Within HSE, Al2GeSiS6 (space group Cc) is found to have a calculated E_g^dir of 3.67 eV and a calculated band gap including spin-orbit coupling of 3.53 eV.
Sr2AmSbO6 (space group P2_1/c) was studied in HSE, where its calculated E_g^dir equals 3.07 eV.
C22H19NOSe (space group P1) was studied in HSE, where its calculated E_g^dir equals 3.09 eV and its calculated band gap including spin-orbit coupling equals 3.04 eV.
Within r²SCAN, NaNi3O6 (space group C2/m) is found to have a calculated E_g^dir of 0.70 eV.
ordered Cs1.5Rb1.5Bi (space group P3m1) was studied in HSE, where its calculated E_g^dir equals 0.54 eV, its calculated band gap including spin-orbit coupling equals 0.05 eV and its calculated lowest direct bandgap including spin-orbit interaction equals 0.05 eV.
Within HSE, Cs3MgH5 (space group I4/mcm) is found to have a calculated E_g^dir of 3.54 eV and a calculated band gap including spin-orbit coupling of 3.54 eV.
Mg4P6N12Te (space group P6_3mc) was studied in HSE, where its calculated E_g^dir equals 4.97 eV.
SnS (space group Pnma) was studied in HSE06+D3, where its calculated E_g^dir equals 1.21 eV, its calculated band gap including spin-orbit coupling equals 0.90 eV, its volumetric mass density equals 5.43 g cm⁻³ and its energy above the convex hull of competing phases equals -101 meV per atom. As measured, it has a smallest direct gap of 1.3 eV (orthorhombic), a band gap of 1.06 eV (single crystal, XPS and inverse photoemission) and a density of 5.08 g/cm³ (orthorhombic).
Within HSE, Zn2PdF8 (space group C2/m) is found to have a calculated E_g^dir of 3.83 eV and a calculated band gap including spin-orbit coupling of 3.72 eV.
RbC2N7O6 (space group P-1) was studied in HSE, where its calculated E_g^dir equals 3.90 eV and its calculated band gap including spin-orbit coupling equals 3.90 eV.
CuMgVO4(OH) (space group P2_12_12_1) was studied in HSE, where its calculated E_g^dir equals 3.90 eV.
Cs2KLuCl6 (space group Fm-3m) was studied in HSE, where its calculated E_g^dir equals 6.67 eV and its calculated band gap including spin-orbit coupling equals 6.60 eV.